Reported measurements

[lab-measured] PdO (tetragonal, P42/mmc, Z = 2, 693 K): cell volume = 50.03 Å³
[lab-measured] Am (Fm-3m, 4 atoms per cell, diffraction): cell volume = 117.2 Å³
[lab-measured] Nb3CoS6 (P6322, Z = 2, single crystal, 1.5 K, single-crystal neutron diffraction): cell volume = 338.7 Å³
[lab-measured] BaAuGa (P213, 12 atoms per cell): cell volume = 333.5 Å³
[lab-measured] Ni3Al (L1_2, Pm-3m, Z = 1): cell volume = 45.16 Å³
[lab-measured] YCo5 (CaCu5 type, P6/mmm, Z = 1): cell volume = 84.11 Å³
[lab-measured] SmOs2 (C14, P63/mmc, Z = 4): cell volume = 218.9 Å³
[lab-measured] MgSiO3 (Pnma, Z = 4, diffraction): cell volume = 162.5 Å³